Calculated properties

rev-vdW-DF2 gives aluminum sulfide (AlS) in P-62c a mass per unit volume of 2.18 g/cm3 and an energy above the lowest-energy combination of other phases of 29 meV per atom.
r2SCAN+rVV10 gives francium lead chloride (Fr2PbCl6) in Fm-3m a shortest Pb–Cl distance of 2.55 Å and a shortest Fr–Cl distance of 3.71 Å.
r2SCAN meta-GGA predicts that Cs2Ac2PuO6 in C2/m has a magnetic moment at the Pu site of 3.56 Bohr magnetons.
r2SCAN+rVV10 predicts that LiSc2HfO2N2 in R-3m has a minimum principal-axis plasma energy ħω_p,min of 0.52 eV, an ω_p,mid/ω_p,max (principal values) of 1, a solar absorptivity of a planar surface of 52 %, a daylight transmittance at a film thickness of 10 nm of 65 %, a localised surface plasmon Q factor (−ε_1/ε_2) for 633 nm light of 0.16 and a reflectivity at 633 nm of 44 %.
HSE06 hybrid DFT predicts that AgCoSeS in Cm has a calculated electronic band gap of 0.90 eV.
HSEsol predicts that potassium lithium niobium sulfide (KLi2NbS4) in I-42m has a formation energy per atom of -1.28 eV atom⁻¹.
r2SCAN with the gap of HSE06, with independent particles gives BaSrMgWO6 in F-43m a 193 nm k value of the film of 1.20 and a refractive index n of the film at 193 nm of 1.75.
r2SCAN+rVV10 gives R-3m PtCoO2(01-12) on P42/mnm TiO2(100) a shortest nearest-neighbour distance across the interface of 1.82 Å and an interface dipole potential of -0.43 eV.
r2SCAN+rVV10 predicts that Ge0.07Te0.38Se0.55 glass (remark: a learned potential made the glass; this method failed its lab check; its conductivities tend to be low) has a vibrational thermal conductivity at 100 K in the Allen–Feldman model of 0.124 W/m·K, a vibrational thermal conductivity at 150 K in the Allen–Feldman model of 0.129 W/m·K, a vibrational thermal conductivity at 200 K in the Allen–Feldman model of 0.130 W/m·K, a vibrational thermal conductivity at 250 K in the Allen–Feldman model of 0.131 W/m·K, a vibrational thermal conductivity at 400 K in the Allen–Feldman model of 0.132 W/m·K and a vibrational thermal conductivity at 500 K in the Allen–Feldman model of 0.133 W/m·K.
r2SCAN meta-GGA predicts that Sc4IrZn2Al intermetallic in R-3m (remark: metallic, and in good metals electrons carry most of the heat) has a K/G of 1.98, a longitudinal sound velocity v_L of 5.24 km/s, a shear wave velocity of 2.88 km/s, a Debye-averaged speed of sound of 3.21 km/s, a θ_D of 364 K and a minimum lattice thermal conductivity κ_min of 0.89 W/m·K.
rev-vdW-DF2 gives L12 YPt3 in Pm-3m a formation energy per atom of -1.03 eV atom⁻¹. Measurements on YPt3 (Pm-3m) find a formation enthalpy of -347.6 kJ/mol (direct synthesis calorimetry).
r2SCAN+U gives Rb2CaMnF6 in Fm-3m an E above hull of 0.0 meV per atom and a mass per unit volume of 3.85 g/cm3.